DFT results

- TlCoMnCl₆ [No. 1]: r2SCAN+U+rVV10 magnetization 0.050 T
- MoFe₂Pt₉ [No. 123]: DFT (r2SCAN) magnetization 0.047 T, spin polarization P at the Fermi energy 14 %
- Ra2CoReO6 [Fm-3m]: r2SCAN+U magnetization 0.17 T
- LiAg2MnCl6 [P1]: r2SCAN+U magnetization 0.20 T
- Ca₈Mn₅Ti₃O₂₃ [No. 25]: r2SCAN+U magnetization 0.45 T, spin polarization P at the Fermi energy 100 %
- Gd₃In₅O₁₂ [No. 230]: DFT (r2SCAN) magnetization 0.87 T
- K4PuO5 [P-1]: r2SCAN+U magnetization 0.13 T
- Mn₃Cr(PO₄)₄ [No. 6]: r2SCAN+U magnetization 0.043 T
- TaWSe₄ [No. 187]: r2SCAN+rVV10 magnetization 0.064 T, spin polarization P at the Fermi energy -29 %
- Mn₄Pt₁₅Ga [No. 123]: DFT (r2SCAN) magnetization 0.72 T, spin polarization P at the Fermi energy 23 %
- RbAgPuTeSe₂ [No. 11]: r2SCAN+rVV10 magnetization 0.27 T, spin polarization P at the Fermi energy 85 %
- L10 PdPt [P4/mmm]: DFT (r2SCAN) magnetization 0.20 T, spin polarization P at the Fermi energy -18 %
- C₁₆H₁₆CuN₄O₈ [No. 2]: r2SCAN+rVV10 magnetization 0.029 T
- Ti₆Nb₂Mo [No. 164]: DFT (r2SCAN) magnetization 0.37 T, spin polarization P at the Fermi energy 20 %
- NpCl₂F [No. 8]: r2SCAN+rVV10 magnetization 0.50 T
- K₂NiBr₆ [No. 225]: r2SCAN+U+rVV10 magnetization 0.002 T, spin polarization P at the Fermi energy 57 %
- SrAgPdF6 [P-31c]: DFT (r2SCAN) magnetization 0.086 T
- CoGe(BO₃)₂ [No. 148]: r2SCAN+U magnetization 0.40 T
- Li6CuO4 [P42/nmc]: DFT (r2SCAN) magnetization 0.12 T
- NaPb₂PuO₆ [No. 146]: DFT (r2SCAN) magnetization 0.077 T
- K₃WF₈ [No. 36]: r2SCAN+U magnetization 0.064 T
- MoMnFe₂ [No. 216]: DFT (r2SCAN) magnetization 1.37 T, spin polarization P at the Fermi energy 43 %
- CrSBr [No. 59]: r2SCAN+rVV10 magnetization 0.52 T; vs measured: saturation moment per atom = 0.9167 μB (orthorhombic layered van der Waals, single crystal, in a saturating field, magnetization)
- RhO(PO₄) [No. 15]: DFT (r2SCAN) magnetization 0.18 T, spin polarization P at the Fermi energy -59 %